With r²SCAN+rVV10, we obtain for RbPbBr3 (Cmcm) a net spin moment of 0.00 μB/atom.
With MACE-MPA-0 (machine-learned potential), we obtain for TaNbC (P3m1) a formation energy per atom of -0.58 eV/atom.
With anisotropic Eliashberg theory in PBEsol, we obtain for NaIn4Pb3 (P-6m2) a T_c obtained by solving the anisotropic Eliashberg equations of 5.3 K.
With r²SCAN+U, we obtain for FeBO3 (Pnma) a compression modulus of 186 GPa. In the lab, FeBO3 (rhombohedral calcite-type, low-pressure high-spin, R-3c) shows a bulk modulus of 200.1 GPa (single crystal, 298 K, single-crystal XRD).